Simulation summary

## O₅Sb₂ (Cmcm)
DFT (r2SCAN) results
n-type DOS effective mass: 0.33 m₀
300 K effective density of conduction-band states NC: 4.7e+18 cm^-3
energy separation to the next conduction band: 2.01 eV
effective mass (holes): 1.6 m₀
valence band DOS mass: 8.9 m₀
effective density of states in the valence band at 300 K: 6.6e+20 cm^-3

## langasite-type Ba₃Ga₃NbO₁₄Si₂
DFT (r2SCAN) results
ε∞: 3.38
lattice contribution to the static dielectric constant: 9.23
optical refractive index: 1.84
optical anisotropy Δn: 0.057
below-gap reflectance: 0.087
electronic polarizability: 34.7 Å³ per formula unit

## Cu₂HgO₄ (I4₁/a), Cu-on-Hg antisite defect
r2SCAN with HSE06 band edges results
(0/-) thermodynamic transition level above the valence band edge: 1.44 eV

## CdCu₂S₂Se₂Sn (Fmm2)
DFT (r2SCAN) results
V/N: 22.8 Å³/atom

## Fe₂PdPt₉ (P4/mmm)
r2SCAN + SOC results
MCA constant: -1.19 MJ/m³
magnetocrystalline anisotropy (MCA): -0.66 meV per magnetic atom
net spin magnetization: 0.66 T

## K₄La₃PuS₈ (R-3m)
r2SCAN+rVV10 results
enthalpy of formation: -2.14 eV atom⁻¹

## CuNi₅Sb₂ (I4/mmm), 121Sb Mössbauer resonance
DFT (r2SCAN) results
Sb IS vs. InSb: 2.91 mm/s
Sb quadrupole coupling constant: -1.23 mm/s
principal EFG component Vzz at the Sb site: 2.82 ×10²¹ V/m²
EFG asymmetry (Sb): 0.83

## K₃NaO₇V₂ (C2/m)
DFT (r2SCAN) results
V/N: 16.0 Å³/atom

## C₁₃H₉NSe (P2₁2₁2₁), at 2 GPa
r2SCAN+D3(BJ) results
a-axis lattice constant: 5.549 Å
cell length b: 8.485 Å
unit-cell parameter c: 19.03 Å
density: 1.914 g/cm³
average nearest-neighbor distance: 1.173 Å
shortest bond length from C to its first coordination sphere: 1.078 Å
experiment: C13H9NSe (P212121): a = 5.888, b = 8.761, c = 20.308 Å (163 K, diffraction, on the paper's own axes)

## C₃₀H₁₈N₄ (P-1)
r2SCAN+rVV10 shifted to the HSE06 gap results
long-wavelength refractive index: 2.28
ε∞: 5.18
double refraction at long wavelengths: 1.179
birefringence (λ = 589 nm): 1.200
direct absorption onset at α = 1 μm⁻¹: 1.16 eV

## B₂CaO₆Si (R-3), native O interstitial
r2SCAN with HSE06 band edges results
ZPL energy for hole capture by the -2 charge state: 3.97 eV
relaxation energy for hole capture in charge state -2: 1.79 eV
emission maximum assuming radiative hole capture by a center of charge -2: 2.18 eV
PL band width W(300 K) for hole capture by the -2 state: 0.84 eV

## Ga3Al3NAs5 (Pm), neutral Al-on-As antisite (site 1 of 5), 24-atom cell
DFT (PBEsol) results
average DOS within approximately ±0.4 eV of the Fermi level: 0.182 states/eV per atom

## SbSiTe₂Y₄ (P2/m), P on the Te site (site 2 of 2), with 25% phosphorus
MGGAC results
average DOS within approximately ±0.4 eV of the Fermi level: 0.175 states/eV per atom

## In2RuO6 (P321)
DFT (r2SCAN) results
total magnetic moment per atom: 0.22 μB per atom

## K3Na3Nb8O15(PO4)5 (R32)
DFT (r2SCAN) results
shear elastic modulus: 55.3 GPa
Young's modulus: 141 GPa
lateral contraction ratio ν: 0.27
density: 3.84 g/cm³
hydrostatic bulk modulus: 104 GPa
universal anisotropy index A^U: 0.47

## NbCoCu4 (F-43m), +3% biaxial strain in the (001) plane, other dimensions held
r2SCAN+rVV10 results
remark: doubtful: the average over energy may be far from the value at the Fermi level itself, and can even change the other way
average DOS within approximately ±0.2 eV of the Fermi level: 0.384 states/eV per atom

## Na₂O₇P₂Pb (P-1)
DFT (r2SCAN) results
energy above the convex hull: 0.0 meV atom⁻¹
cohesive energy per atom: 4.94 eV atom⁻¹
density: 4.48 g/cm³
ΔEf with SOC: -2.276 eV atom⁻¹

## RbCr5S8 (C2/m), at 600 K
DFT (r2SCAN) results
frequency below which phonons contribute 50% of κL: 102 cm^-1
frequency below which phonons contribute 90% of κL: 203 cm^-1

## KRbS₂SeV (C2/m)
r2SCAN+rVV10 results
principal EFG component Vzz at the Rb site: 2.04 ×10²¹ V/m²
EFG asymmetry (Rb): 0.09
Rb quadrupolar coupling magnitude: 6.59 MHz
maximum rubidium nuclear quadrupole resonance (NQR) frequency: 3.30 MHz
principal EFG component Vzz at the K site: -1.02 ×10²¹ V/m²
EFG asymmetry (K): 0.21

## Cu₄MgZn₂ (I4/mmm)
DFT (r2SCAN) results
remark: metallic, and in good metals electrons carry most of the heat
B/G: 3.31
speed of sound (longitudinal): 4.69 km/s
S-wave velocity VS: 2.18 km/s
average sound speed v_avg: 2.45 km/s
Debye temp.: 307 K
minimum lattice thermal conductivity: 0.89 W m-1 K-1

## K2ZrGe2O7 (C2/c), Ge on Zr's site, in the growth that favours it most
r2SCAN with HSE06 band edges results
remark: further charges may be stable
defect formation energy with EF halfway between the VBM and CBM: 0.76 eV

## BrIRh₂S₂ (Cm)
r2SCAN+rVV10 results
effective mass mn* for electrons 9° away from the c axis: 0.21 m₀
electron effective mass along b: 1.1 m₀
electron effective mass at 9° from the normal to the bc plane: 1.8 m₀

## Fe3Pt (Pmmm)
DFT (r2SCAN) results
bandgap calculated with spin–orbit coupling (SOC): 0.00 eV

## Ce₃In₃Ru₂ (C2/m)
DFT (r2SCAN) results
total magnetic moment per atom: 0.15 μB per atom

## Na₄S₄Ti (P-42₁c)
DFT (r2SCAN) results
Ti quadrupolar coupling magnitude: 10.2 MHz
maximum titanium nuclear quadrupole resonance (NQR) frequency: 2.18 MHz
principal EFG component Vzz at the S site: 1.24 ×10²¹ V/m²
EFG asymmetry (S): 0.65
S quadrupolar coupling magnitude: 2.08 MHz
maximum sulfur nuclear quadrupole resonance (NQR) frequency: 1.11 MHz

## Hg4Se3Te (R3m)
DFT (r2SCAN) results
softest optical mode frequency at q = 0 (negative if unstable): 15.93 cm^-1

## CdPSbSn (I2₁2₁2₁)
r2SCAN+rVV10 results
energy above the convex hull: 44 meV atom⁻¹
cohesive energy per atom: 2.85 eV atom⁻¹
density: 5.40 g/cm³
ΔEf with SOC: -0.063 eV atom⁻¹

## Sr2MgWO6 (P21/c)
r2SCAN shifted to the HSE06 gap results
long-wavelength refractive index: 2.04
ε∞: 4.17
refractive index at 589 nm: 2.10
double refraction at long wavelengths: 0.007
birefringence (λ = 589 nm): 0.007
Abbe's number: 27

## Ni₂PtRu₆ (P-3m1), at 1.5 GPa
DFT (r2SCAN) results
a-axis lattice constant: 2.662 Å
unit-cell parameter c: 19.29 Å
density: 12.89 g/cm³
average nearest-neighbor distance: 2.594 Å
shortest bond length from Ru to its first coordination sphere: 2.579 Å
distance from Ru to its farthest first-shell neighbor: 2.795 Å

## CsNaS₂Zn(001) slab (C2/c), film 8.2 angstroms in thickness
hybrid DFT (HSE06) results
computed minimum vertical band gap: 3.002 eV

## AlAuCa (Pnma), neutral Ca vacancy, relative to the pure elements, supercell of 24 atoms
BEEF-vdW results
remark: doubtful: it includes the strain energy of another functional's geometry
defect formation enthalpy ΔHf: 2.04 eV

## P₂Se (P2₁/m), calculated at 600 K
r2SCAN+rVV10 results
cubic anharmonicity of the forces at classical thermal amplitudes as a percentage of the harmonic term: 22
percentage share of four-phonon interactions in the scattering of heat-conducting phonons: 15
percentage of lattice thermal conductivity from wave-like tunnelling: 2